First-principles data

[MACE-MPA-0+D3(BJ) (machine-learned potential)] La₂Ag₂Zr₃O₁₀ (space group I4/mmm): lowest optical phonon at the zone centre (negative if imaginary) = -157.3 cm⁻¹
[WC] CdHgSSe (space group P3m1): lowest optical phonon at the zone centre (negative if imaginary) = 25.93 cm⁻¹
[DFT-PBEsol] O3-NaCoO₂, at 2.5 gigapascals: lowest optical phonon at the zone centre (negative if imaginary) = 207.5 cm⁻¹, mean lattice thermal conductivity at 300 K = 38.75 W/(m K), lattice thermal conductivity across the c axis at 300 K = 50.75 W/(m K), lattice thermal conductivity along the c axis at 300 K = 14.76 W/(m K), mean lattice thermal conductivity at 300 K with a single isotope of each element = 38.78 W/(m K); vs experimental value: NaCoO2 (R-3m) at ambient pressure: thermal conductivity 37 W/(m K) (in the basal plane, 300 K)
[DFT-PBEsol] NaIn₂ (space group Fd3̄m): lowest optical phonon at the zone centre (negative if imaginary) = 27.72 cm⁻¹, electron-phonon coupling constant λ = 1.081, electrons' mean free path at 300 K = 4.813 nm
[DFT-PBEsol] AlBP₂ (space group R3m): lowest optical phonon at the zone centre (negative if imaginary) = 129.8 cm⁻¹
[MACE-MPA-0 (machine-learned potential)] Pd3Ag (space group I4/mmm): lowest optical phonon at the zone centre (negative if imaginary) = 116.3 cm⁻¹
[DFT (LDA)] ZnGeN₂ (space group R3m): lowest optical phonon at the zone centre (negative if imaginary) = 120.7 cm⁻¹
[PET-OMat-S (machine-learned potential)] B2 IrAl, (001)-plane biaxial strain: -0.5%: lowest optical phonon at the zone centre (negative if imaginary) = 281.2 cm⁻¹
[PET-OMAD-S (machine-learned potential)] TaNb₃Si₂C₆ (space group P3m1): lowest optical phonon at the zone centre (negative if imaginary) = 44.46 cm⁻¹
[DFT-PBEsol] wurtzite GaN (space group P6₃mc), at 12 gigapascals: lowest optical phonon at the zone centre (negative if imaginary) = 131.4 cm⁻¹, mean lattice thermal conductivity at 300 K = 295.4 W/(m K), lattice thermal conductivity across the c axis at 300 K = 297.8 W/(m K), lattice thermal conductivity along the c axis at 300 K = 290.6 W/(m K), mean lattice thermal conductivity at 300 K with a single isotope of each element = 389.4 W/(m K); vs experimental value: GaN (P63mc): thermal conductivity 2 W/(cm K) (single crystal, 1e+18 carriers per cm³, in the basal plane, 298 K, n-type, laser flash); GaN (P63mc) at ambient pressure: thermal conductivity 210 W/(m K) (300 K), thermal conductivity 200 W/(m K) (along c)
[vdW-DF] NbMo (space group Cmme): lowest optical phonon at the zone centre (negative if imaginary) = 98.45 cm⁻¹
[EAM (force field)] AgCuTi (space group P3m1): lowest optical phonon at the zone centre (negative if imaginary) = 73.57 cm⁻¹
[PET-MAD-S 1.6 (machine-learned potential)] WAlC2 (space group P3m1): lowest optical phonon at the zone centre (negative if imaginary) = 220.8 cm⁻¹
[PET-MAD-S 1.6 (machine-learned potential)] Ti₂CuAl (space group P3m1): lowest optical phonon at the zone centre (negative if imaginary) = 91.09 cm⁻¹
[DFT-PBEsol] NiAl₂ (space group Cmcm): lowest optical phonon at the zone centre (negative if imaginary) = 115.3 cm⁻¹
[DFT-PBEsol] rutile SnO₂, -0.5% strain applied along the [001] axis: lowest optical phonon at the zone centre (negative if imaginary) = 101.6 cm⁻¹, mean lattice thermal conductivity at 300 K = 39.31 W/(m K), lattice thermal conductivity across the c axis at 300 K = 32.60 W/(m K), lattice thermal conductivity along the c axis at 300 K = 52.73 W/(m K), mean lattice thermal conductivity at 300 K with a single isotope of each element = 41.50 W/(m K); vs experimental value: unstrained SnO2 (P42/mnm): thermal conductivity 0.311 W/(cm K) (ceramic, 315 K, 98 wt% SnO2, bulk density 6.5 g/cm3); unstrained SnO2 (rutile, P42/mnm): thermal conductivity 55 W/(m K) (in the basal plane); unstrained SnO2 (tetragonal, P42/mnm): thermal conductivity 51.4 W/(m K) (single crystal, along c, 298 K, laser flash)
[DFT-PBEsol] zinc-blende AlAs (space group F-43m), +0.75% biaxial strain in the (110) plane: lowest optical phonon at the zone centre (negative if imaginary) = 348.4 cm⁻¹
[DFT-PBE] YAg₂ (space group I4/mmm): lowest optical phonon at the zone centre (negative if imaginary) = 99.10 cm⁻¹
[DFT (r2SCAN)] TaW₂ (space group I4/mmm): lowest optical phonon at the zone centre (negative if imaginary) = 162.1 cm⁻¹
[MACE-MPA-0 (machine-learned potential)] GaB₂N₂P (space group P3m1): lowest optical phonon at the zone centre (negative if imaginary) = 139.4 cm⁻¹
[MACE-MPA-0 (machine-learned potential)] CdZn₂Te₃ (space group Imm2): lowest optical phonon at the zone centre (negative if imaginary) = 41.72 cm⁻¹
[MACE-MPA-0 (machine-learned potential)] WTaCuAl₅ (space group P4/mmm): lowest optical phonon at the zone centre (negative if imaginary) = 86.93 cm⁻¹
[DFT-PBEsol] Ti₂VC₃ (space group I4/mmm): lowest optical phonon at the zone centre (negative if imaginary) = 258.6 cm⁻¹, resistivity from phonons at 300 K (in the basal plane) = 34.14 μΩ cm, resistivity from phonons at 300 K (along c) = 23.53 μΩ cm, electron-phonon coupling constant λ = 0.609, electrons' mean free path at 300 K = 4.570 nm
[MACE-MPA-0 (machine-learned potential)] In₂GaAs₂Sb (space group I4̄m2): lowest optical phonon at the zone centre (negative if imaginary) = 48.58 cm⁻¹